In4Se [I4/m], (310)-oriented surface / r2SCAN+rVV10 / WF 4.0 eV
OsIBr3 [Cc] / r2SCAN+rVV10 / heat of formation -0.1 eV/atom
CsRbGd2O4 [P-6m2] / r2SCAN / largest sphere-integrated spin magnetic moment 6.87 μB / energy of the lowest competing magnetic order relative to the lowest altermagnetic order -4.1 meV per magnetic atom
InPd2Gd [Fm-3m] / r2SCAN / average partial charge on gadolinium by Bader partitioning 1.58 e / average partial charge on palladium by Bader partitioning -0.91 e / average partial charge on indium by Bader partitioning 0.23 e
Fd-3m LaMg2(111) on Pnma LaFeO3(110) / r2SCAN+rVV10 (remark: this method failed a lab check: work of separation) / interfacial work of separation 2.34 J m-2
Sn2Ni4Ca3 [C2/m] / r2SCAN / bare conduction-electron plasma energy Ep 3.65 eV / lowest unscreened intraband plasma energy over electric-field directions 1.93 eV / ħω of the lowest plasmon 12.10 eV / plasmonic figure of merit −ε′/ε″ at 633 nm 0.16 / percentage of solar radiation absorbed by an opaque slab 44 % / daylight transmittance of a 10 nm film 36 %
NiPt2 [P63/mmc] / r2SCAN / heat of formation -0.1 eV/atom
InAlTe2 [I4/mcm], started as I4/mcm / r2SCAN / E_onset (α = 10 μm⁻¹) 1.953 eV / reflectance at 589 nm 39.04 % / real part of the complex refractive index at 589 nm 4.199 / optical extinction coefficient at a wavelength of 589 nm 0.723 / real part of the complex refractive index at 193 nm 1.372 / optical extinction coefficient at a wavelength of 193 nm 2.301
NiRu3Y4 [I4/mmm], (100)-oriented surface, d_slab = 11.9 Å / HISS (remark: doubtful: it includes the strain energy of another functional's geometry) / E_surf 1.7 J m-2
GaB2As2Sb [Imm2], +0.5% biaxial strain parallel to (100) / r2SCAN / mean atomic volume 18 A^3/atom
Sc2CeCs3S6 [C2/m] / r2SCAN+rVV10 / energy offset ΔE to the next same-spin valence band 1.96 eV / energy distance to the opposite-spin VBM 1.93 eV
Sc3Zr2Ag [P4/mmm] / r2SCAN / lightness (L*) 79 / CIELAB a* (+ red, − green) -1 / CIE 1976 b* coordinate 1 / chroma C* 1
TlSe-type In0.5Ga0.5Te, neutral tellurium-site vacancy, under tellurium-rich conditions / r2SCAN+rVV10 / ΔEf 2.1 eV
MoCaO4 [P4/nbm] / LAK / computed lowest direct bandgap 3.422 eV [lab value: MoCaO4 (tetragonal scheelite, I41/a): band gap 3.79 eV (powder, UV-vis diffuse reflectance)]
MgCu4In [F-43m] / r2SCAN / average on-site IFC (Mg) 64 N/m / average on-site IFC (Cu) 107 N/m / average on-site IFC (In) 81 N/m
(SiO2)0.72(B2O3)0.177(Al2O3)0.043(BaO)0.061 glass / r2SCAN (remark: a learned potential made the glass) / εs 4.735
Mg2Ba3As4 [C2/m] / HSE06 / optical dielectric constant 8.63 / refractive index (RI) 2.94 / birefringence 0.104 / reflectance R (hν < Eg) 0.242 / electronic part of the polarisability (αel) 45.2 Å³ per formula unit
zinc gallate (110)/copper niobium selenide (110) interface / r2SCAN+rVV10 with HSE06 band edges / valence band offset ΔEv (positive if lower in Cu3NbSe4) -2.76 eV / conduction band offset ΔEc (positive if lower in Cu3NbSe4) -0.49 eV
CdSrBaSbP [Cmc2_1] / r2SCAN+rVV10 shifted to the HSE06 gap / computed offset of the absorption onset above the band gap 0.33 eV / lowest photon energy with direct absorption coefficient α_dir ≥ 10 μm⁻¹ 2.26 eV / direct-transition absorption coefficient α(589 nm) 8.2 per μm / ideal solar cell efficiency η (thickness L = 0.5 μm, direct absorption) 23.4 %
ZnGeF6 [R-3], (0001)-oriented surface, terminated by a half-occupied layer of Zn, with 3 F beneath, from the bulk band edges / r2SCAN / VBM depth below vacuum 11.0 eV
SnCd2GeAs4 [I-4], mobile electrons / r2SCAN + SOC (remark: The undoped crystal's own electrons and holes change the coefficient by 10 μV/K or more up to 10¹⁸ per cm³ at 600 K and up to 10¹⁸ at 900 K, and the second set's often at heavier doping and lower temperature too. Those values hang on the gap, and on giving electrons and holes the same relaxation time. r2SCAN usually makes a gap too narrow. HSE06 gives these bands a gap of 0.39 eV) / thermopower at 300 K for a doping level of 1e+18 cm⁻³ -66 uV/K / thermopower at 300 K for a doping level of 1e+19 cm⁻³ -34 uV/K
ZrTaNb [Imma] / r2SCAN / density of states at the Fermi energy 1.76 per eV per atom
Cu2Ni8Co [C2/m] / r2SCAN / logarithmic volume derivative of the magnetic moment 0.75 / B 207 GPa
TaTiBiO6 [P-31c], (10-10)-oriented surface, terminated by Ti (out of TiTa), with a half-occupied layer of O, a half-occupied layer of O, Ta (out of TiTa) and Bi2O4 beneath / r2SCAN / half the trace of the surface stress tensor (tensile positive) -0.8 N/m
HfZn2F8 [C2/m] / r2SCAN / elastic constant C44 26.7 GPa / elastic constant C55 17.4 GPa / elastic constant C66 20.0 GPa / elastic constant C15 -27.4 GPa / elastic constant C25 -3.6 GPa / elastic constant C35 -5.7 GPa
Pb3SiO8 [P3221] / r2SCAN / net magnetic moment μ 0.0 μB per atom
AlZnON [Pmc2_1] / r2SCAN / maximum Pockels coefficient r_max 2.19 pm/V / maximum electro-optic figure of merit n³r 19.6 pm/V / max. EO figure of merit n³r/εr (εr parallel to the field) 2.25 pm/V
CsK2HoP2O8 [P-3m1], oxygen-site nitrogen, 6i, frac. coords. 0.18 0.82 0.66, growth conditions minimizing the defect's E_form / r2SCAN with HSE06 band edges / formation energy (charge +1, Fermi level at VBM) 0.87 eV / formation energy (charge 0, Fermi level at VBM) 2.05 eV / formation energy (charge -1, Fermi level at VBM) 4.77 eV
CoNbHfSi2 [C2/m] / r2SCAN / 3p-projected electron count per Si site in the occupied bands 2.9 / DOS-weighted average of E − EF over occupied Si 3p states -4.00 eV
ScY2As3 [P-3m1] / r2SCAN / 4d-projected electron count per Y site in the occupied bands 1.9 / 3d-projected electron count per Sc site in the occupied bands 1.7 / 4s-projected electron count per As site in the occupied bands 1.5 / DOS-weighted average of E − EF over occupied As 4s states -10.46 eV / 4p-projected electron count per As site in the occupied bands 4.0 / DOS-weighted average of E − EF over occupied As 4p states -2.38 eV
La4Co2PdAuC2 [I4/mmm] / TPSS / density of electronic states g(E) within roughly 0.4 eV on either side of the Fermi level 0.583 states/eV per atom
GaP, phosphorus-site sulfur next to a phosphorus-site vacancy / HSE06 (remark: S_P–v_P can rearrange into a lower defect) / metastable E(1+/2+) - E_VBM 0.90 eV / metastable E_CBM - E(1+/2+) 1.33 eV